Simulation summary

[r2SCAN] La1 Pd2 Sr1 (space group Amm2, no. 38): La 5d electron count per atom (filled states) = 2.1, normalized first moment of the occupied La 5d projected density of states about E_F = -2.25 eV, La 4f electron count per atom (filled states) = 0.2, normalized first moment of the occupied La 4f projected density of states about E_F = -2.36 eV, Pd 4d electron count per atom (filled states) = 9.4, normalized first moment of the occupied Pd 4d projected density of states about E_F = -3.09 eV
[r2SCAN] As4 Ir3 Pd1 Sr2 (space group P-4m2, no. 115): free-carrier plasma energy without interband screening = 3.85 eV, minimum Drude plasma frequency over polarization directions = 2.13 eV, first (lowest) plasmon energy = 16.89 eV, negative of the ratio of the real to the imaginary part of the permittivity at 633 nm = 0.53, absorptance averaged over the solar spectrum in the opaque limit = 43 %, visible light transmission (VLT) through a 10 nm film = 46 %
[r2SCAN] LaNi2P2 (space group P4/nmm): calculated band gap = 0.00 eV [expt.: LaNi2P2 (I4/mmm): band gap = 0 eV (metallic, no gap)]
[r2SCAN+rVV10] Mn2 Na3 Te6 U1 (space group C2/m, no. 12): magnitude of the Mn spin magnetic moment with spin-orbit coupling = 4.45 Bohr magnetons, magnitude of the U spin magnetic moment with spin-orbit coupling = 1.73 Bohr magnetons, total spin magnetic moment with spin-orbit coupling = 10.97 μB per formula unit
[r2SCAN] Ag1 Ca2 Ge3 Zn4 (space group P-4m2, no. 115): mean Bader basin volume V_Bader of Ca = 14.4 Å^3, mean Bader basin volume V_Bader of Ag = 21.8 Å^3, mean Bader basin volume V_Bader of Zn = 16.6 Å^3, mean Bader basin volume V_Bader of Ge = 24.4 Å^3
[HSE06+BSE] beta-beryllia: ground-state direct-exciton binding energy = 0.745 eV, refractive index at 589 nm including excitonic effects = 1.753 [expt.: BeO (hexagonal, P63mc): refractive index = 1.719 (293 K); BeO (wurtzite, P63mc): exciton binding energy = 175 meV]
[HSE06] Ge1 La2 Rh3 (space group R-3m, no. 166) (remark: doubtful: it includes the strain energy of another functional's geometry): formation energy per atom = -1.00 eV/atom
[r2SCAN] Sr2MgWO6 (strontium magnesium tungstate) (space group I4/m, no. 87): temperature derivative of the conduction band minimum energy at 300 K without thermal expansion = -0.29 meV/K, zero-point shift ΔE_CBM excluding lattice expansion = -250 meV, fixed-lattice ΔE_CBM(300 K) = -299 meV
[r2SCAN] Ca1 In1 Zn3 (space group Cmme, no. 67): volume = 20.4 Å^3/atom
[r2SCAN] La4 Sb1 Sn2 (space group I-42d, no. 122): slope of ln(magnetic moment) vs. ln(volume) = 5.97, K = 50.8 GPa
[r2SCAN+U] MnVWO6 (space group P-1): formation energy per atom = -2.26 eV/atom
[r2SCAN+U and HSE06] Fe1 Ge2 La1 O7 (space group P2_1/c, no. 14): static ε_r = 11.4
[OFR2] Hg1 Pb3 S1 Te3 (space group R3m, no. 160): directionally averaged hole effective mass (harmonic mean) = 0.260 m_0
[r2SCAN] Ba1 Ir2 P4 (100) surface (space group I4/mmm, no. 139): γ_surf = 0.70 J m-2
[PBEsol] Cu1 Ga1 Hf1 (space group Immm, no. 71): wavenumber of the lowest-lying optical phonon at the Brillouin zone centre (negative if imaginary) = -65.60 1/cm
[r2SCAN+rVV10 with HSE06 band edges] film of P-4m2 Ga2AsP(100) [zincblende (110)] on Pnma YCrO3(001): valence band lineup (film measured from the substrate) = 1.91 eV, conduction band lineup (film measured from the substrate) = -0.77 eV
[r2SCAN] Ca5 La1 Sr4 (space group P4/mmm, no. 123): electric field gradient V_zz at La = 2.50 ×10²¹ V/m², EFG asymmetry (La) = 0.00, unsigned quadrupole coupling constant (QCC) of La = 12.4 MHz, frequency of the uppermost La NQR line = 2.67 MHz
[r2SCAN+rVV10 with HSE06 band edges] film of P6_3/mmc BaNiO3(11-20) on Fm-3m PbS(100): valence band lineup (film measured from the substrate) = -2.86 eV, conduction band lineup (film measured from the substrate) = -0.109 eV
[PBEsol] Cd1 Pb3 S6 Sn2 (space group C2/m, no. 12): formation energy per atom = -0.52 eV/atom
[r2SCAN] Li6Ge2O7 (space group P21/c): volume = 10.0 Å^3/atom
[r2SCAN] Fe1 Ir1 (space group I4_1/amd, no. 141): Fe 3d electron count per atom (filled states) = 6.6, normalized first moment of the occupied Fe 3d projected density of states about E_F = -3.36 eV, Ir 5d electron count per atom (filled states) = 8.0, normalized first moment of the occupied Ir 5d projected density of states about E_F = -3.56 eV
[PBEsol] As1 Ga1 Pt5 (space group P4/mmm, no. 123): power reflection coefficient at 589 nm = 64.53 %, index of refraction at 589 nm = 3.747, extinction coefficient at 589 nm = 4.441, extinction coefficient at 193 nm = 1.981
[r2SCAN] Al1 C2 Se1 Zr4 (space group P-6m2, no. 187): real part of the dielectric function at 633 nm = 2.6, ε″(633 nm) = 15
[r2SCAN+rVV10] Pmmn Cu3Sn(100)/P-3m1 PtSe2(0001) interface: W_sep = 0.757 J m-2, minimum atom–atom distance between film and substrate = 2.44 angstrom, contact potential difference Φ(film) − Φ(substrate) = -0.236 eV
[HSE06] Al1 Ba1 La1 Se4 (space group P2_1/m, no. 11): calculated E_g (direct) = 2.33 eV, bandgap calculated with spin–orbit coupling (SOC) = 2.00 eV
[r2SCAN+rVV10 with HSE06 band edges] film of I-42d CaGeN2(101) on Pnma BaCO3(100): valence band lineup (film measured from the substrate) = 1.97 eV, conduction band lineup (film measured from the substrate) = -0.28 eV
[r2SCAN+rVV10] K4 Li1 Pa3 Te8 (space group R-3m, no. 166): minimum Pa–Te interatomic distance = 3.10 angstrom, minimum Li–Te interatomic distance = 3.12 angstrom, minimum K–Te interatomic distance = 3.46 angstrom
[r2SCAN] RbSbClF3 (space group P-1): electron effective mass for density of states calculations = 1.2 m_0, N_C (300 K) = 3.5e+19 cm⁻³, energy separation between the two lowest conduction bands = 0.62 eV, hole eff. mass = 6.1 m_0, DOS effective mass m*_DOS (holes) = 7.7 m_0, N_v at 300 K = 5.4e+20 cm⁻³
[r2SCAN] amorphous Co0.74B0.14Si0.07Al0.05 (remark: a learned potential made the glass): specific mass = 7.84 g/cm3
[r2SCAN+rVV10] Mn1 Pu1 S3 Tl1 (space group P2_1/m, no. 11): m*_h,b = 0.59 m_0
[r2SCAN] TiPN3 (space group Amm2), at 300 K: median speed of heat-carrying phonons along the lowest-κ direction = 4.0 km/s, median phonon scattering time for heat-carrying modes in the direction of poorest heat conduction = 3.6 ps
[r2SCAN] Au1 F6 Pd1 (space group P-1, no. 2): ratio of bulk to shear moduli (K/G) = 2.67, v_l = 2.88 km/s, shear wave velocity = 1.44 km/s, average elastic wave velocity v_m = 1.62 km/s, Debye temperature = 201 K, minimum lattice thermal conductivity = 0.56 W m-1 K-1